{"formula": "BaIn2O4", "sg": "P21/m", "case": "holes", "xc": "HSE06+SOC", "maximum S²σ/τ at 300 K [×10¹⁰ W/(m K² s)]": 25, "maximum S²σ/τ at 600 K [×10¹⁰ W/(m K² s)]": 38, "maximum S²σ/τ at 900 K [×10¹⁰ W/(m K² s)]": 42}
{"formula": "Fe3Rh4Si", "sg": "I4/mmm", "xc": "DFT-r2SCAN", "real relative permittivity (n² − k²) at 633 nm": 7.8, "Im(ε) at 633 nm": 25}
{"formula": "Cs3InS3", "sg": "C2/m", "xc": "r²SCAN+rVV10", "centroid of the occupied S 3p PDOS (E_VBM = 0) [eV]": -0.82}
{"formula": "Mn4RhS8", "sg": "C2/m", "case": "at 600 K", "xc": "DFT-r2SCAN", "single-grain lattice thermal conductivity κ_l (a axis, 100 nm grain) [W/(m·K)]": 2.0, "lattice contribution to the thermal conductivity along b within one grain of size 100 nm [W/(m·K)]": 2.6, "c-axis κ_ph within one 100 nm crystallite [W/(m·K)]": 2.1}
{"formula": "monoclinic LiBa2AlS4", "sg": "P21/m, monoclinic", "xc": "r²SCAN+rVV10", "root-mean-square displacement of aluminum atoms along a at 298 K [Å]": 0.089, "r.m.s. amplitude of vibration of aluminum parallel to the b axis at 298 K [Å]": 0.096, "u_rms,∥c(Al, 298 K) [Å]": 0.091, "root-mean-square displacement of sulfur atoms along a at 298 K [Å]": 0.105, "r.m.s. amplitude of vibration of sulfur parallel to the b axis at 298 K [Å]": 0.131, "u_rms,∥c(S, 298 K) [Å]": 0.102}
{"formula": "orthorhombic Ti6Cd2Cu", "sg": "Fmmm, orthorhombic", "case": "uniaxial [010] strain of +0.75%", "xc": "DFT-PBEsol", "lowest optical phonon frequency at Γ (imaginary shown as negative) [cm^-1]": 88.55}
{"formula": "monoclinic Cr(Se2O5)(HSeO3)", "sg": "P21/c, monoclinic", "xc": "r²SCAN+U", "principal EFG component V_zz at the Cr site [×10²¹ V/m²]": 0.44, "η_Q(Cr)": 0.58, "abs(C_Q) for Cr [MHz]": 1.61, "highest Cr NQR frequency [MHz]": 0.850, "principal EFG component V_zz at the H site [×10²¹ V/m²]": 2.82, "η_Q(H)": 0.18}
{"formula": "tetragonal NaPb2GaO4", "sg": "I-42m, tetragonal", "xc": "DFT-r2SCAN", "atomic volume [A^3/atom]": 17.4}
{"formula": "orthorhombic Ca3CrN3", "sg": "Cmcm, orthorhombic", "case": "(001) surface, film thickness 12.5 Å", "xc": "DFT (LDA)", "work function Φ [eV]": 2.33}
{"formula": "orthorhombic TmNiGe3", "sg": "Cmmm, orthorhombic", "xc": "DFT-r2SCAN", "unscreened Drude plasma frequency ħω_p [eV]": 4.28, "minimum unscreened plasma energy over polarizations [eV]": 2.56, "lowest plasmon excitation energy [eV]": 16.79, "total solar absorptance of an opaque surface [%]": 44, "visible transmittance T_vis at a film thickness of 10 nm [%]": 21, "bandwidth of hyperbolic dispersion [eV]": 0.00}
{"formula": "Ag3F8", "sg": "P21/c", "xc": "r²SCAN shifted to the HSE06 gap", "long-wavelength refractive index": 2.02, "electronic contribution to the dielectric constant": 4.09, "refractive index at 589 nm": 2.23, "double refraction at long wavelengths": 0.538, "birefringence at 589 nm": 0.707, "direct optical absorption onset E_onset at 1 μm⁻¹ [eV]": 2.50}
{"formula": "triclinic Ge4SeS3", "sg": "P-1, triclinic", "case": "(-112) surface, 2 S termination above Se, from the bulk band edges", "xc": "DFT-HSE06", "surface IP [eV]": 5.55}
{"formula": "Sc7Rh2S2", "sg": "Imm2", "xc": "DFT-r2SCAN", "principal EFG component V_zz at the Rh site [×10²¹ V/m²]": -14.4, "η_Q(Rh)": 0.79}
{"formula": "tetragonal PrGdCu2O2Se2", "sg": "P4mm, tetragonal", "xc": "DFT-r2SCAN", "hole eff. mass (ab plane) [m₀]": 0.68, "effective hole mass along the crystallographic c axis [m₀]": 3.5}
{"formula": "spinel cadmium thiochromite", "sg": "Fd-3m, cubic", "xc": "PBE+U", "spin magnetic moment of Cr [μ_B]": 2.95, "lab value": "ordered moment = 3 μB (normal cubic spinel, single crystal, for Cr, 2 K, SQUID magnetometry)"}
{"formula": "monoclinic Ca2GaVO6", "sg": "P21/c, monoclinic", "xc": "DFT-r2SCAN", "energy separation between the two highest valence bands [eV]": 0.00}
{"formula": "Eu(NO3)3", "sg": "P21/c", "xc": "r²SCAN+rVV10", "ratio of bulk to shear moduli (K/G)": 1.97, "longitudinal wave speed c_L [km s⁻¹]": 3.43, "sound velocity v_T (shear mode) [km s⁻¹]": 1.89, "Debye-averaged speed of sound [km s⁻¹]": 2.10, "Debye temp. [K]": 268, "lower limit of lattice thermal conductivity [W/(m·K)]": 0.73}
{"formula": "monoclinic Rb3Mn2Se4", "sg": "C2/c, monoclinic", "xc": "r²SCAN+rVV10", "nearest-neighbour bond length d(Mn–Se) [Å]": 2.48, "nearest-neighbour bond length d(Rb–Se) [Å]": 3.33}
{"formula": "CsMnBr3", "sg": "P63/mmc", "case": "at 300 K", "xc": "r²SCAN+U+rVV10", "median free path ℓ of the phonons that carry heat [nm]": 5.2, "median group velocity v_g of the heat carriers [km s⁻¹]": 1.6, "median relaxation time τ of the heat carriers [ps]": 2.5}
{"formula": "monoclinic Mn3O(SeO3)3", "sg": "C2/m, monoclinic", "xc": "r²SCAN+U", "average Mn Bader charge [e]": 1.78, "average Se Bader charge [e]": 2.10, "average O Bader charge [e]": -1.16}
{"formula": "tetragonal VIr2Zn", "sg": "P4/mmm, tetragonal", "case": "(001) plane strained biaxially by -2%", "xc": "DFT-r2SCAN", "a [Å]": 2.769, "c-axis length [Å]": 7.051, "density [g/cm^3]": 15.38, "avg. NN distance r_NN [Å]": 2.613, "shortest Ir–X distance (X in the first shell) [Å]": 2.591, "longest Ir bond length in the first coordination shell [Å]": 2.769}
{"formula": "CrB-type NiB(010)/monoclinic As2S3(010)", "xc": "r²SCAN+rVV10", "remark": "this method failed a lab check: work of separation", "work of separation [J/m^2]": 0.60}
{"formula": "orthorhombic Fe2Ni5Si", "sg": "Pbam, orthorhombic", "xc": "DFT-r2SCAN", "atomic volume [A^3/atom]": 11.0}
{"formula": "trigonal TiSn2S5Se", "sg": "P3m1, trigonal", "xc": "r²SCAN+D3(BJ)", "remark": "without LO-TO splitting", "top zone-centre optical mode [cm^-1]": 373}
{"formula": "La8SnSb5", "sg": "I-4", "xc": "r²SCAN+rVV10", "plasma energy [eV]": 1.99, "r.m.s. Fermi speed [×10⁵ m/s]": 2.21, "ρ_0λ product [×10⁻¹⁶ Ω m²]": 28.4, "ħω_p,min [eV]": 1.99, "plasma frequency along the direction where it is highest [eV]": 2.00, "electrical resistivity times electron mean free path (ρ·λ) for transport along the best axis [×10⁻¹⁶ Ω m²]": 28.4}
{"formula": "GdH3", "sg": "P63/mmc", "case": "(10-11) surface, ending in Gd over 2 H", "xc": "DFT-r2SCAN", "tensile surface stress τ averaged over in-plane directions [N/m]": 2.0}
{"formula": "tetragonal B2AsN", "sg": "P-4m2, tetragonal", "case": "(001) plane strained biaxially by +1%", "xc": "rev-vdW-DF2", "remark": "without LO-TO splitting", "top zone-centre optical mode [cm^-1]": 826}
{"formula": "amorphous Al2O3 with a MoZr overlayer", "xc": "DFT-r2SCAN", "remark": "a learned potential made the glass", "work function of the separated electrode [eV]": 3.39, "work of separation with slabs frozen at the interface geometry [J/m^2]": 3.11}
{"formula": "TaN(10-11) (P-62m)/tetragonal CuAl2(101)", "xc": "r²SCAN+rVV10", "work of separation [J/m^2]": 2.57, "d_min (film–substrate) [Å]": 1.89, "contact potential [eV]": -0.65}
{"formula": "trigonal Ba6Y2PtRu3O18", "sg": "P3m1, trigonal", "xc": "DFT-r2SCAN", "hole eff. mass (ab plane) [m₀]": 6.4}
{"formula": "orthorhombic K3RbCl4", "sg": "Cmmm, orthorhombic", "xc": "evGW0@r²SCAN", "theoretical band-gap energy [eV]": 8.44}
{"formula": "Ir2AlIn", "sg": "P-3m1", "xc": "DFT-r2SCAN", "atomic volume [A^3/atom]": 15.3}